GGA-PBEsol run on V2AlC MAX phase, under an applied pressure of 9 GPa finished: basal-plane ρe-ph at 300 K = 10.72 micro-ohm cm, c-axis ρe-ph at 300 K = 50.21 micro-ohm cm, λep = 0.273, conduction-electron mean free path at 300 K = 8.719 nm; vs experiment: V2AlC (P63/mmc) at ambient pressure: resistivity 26 μΩ cm (295 K), resistivity 80 μΩ cm (polycrystal, 295 K, four-probe)
GGA-PBEsol run on Al2 Cu1 Ti1 in P-6m2 (remark: doubtful) finished: basal-plane ρe-ph at 300 K = 13.20 micro-ohm cm, λep = 0.310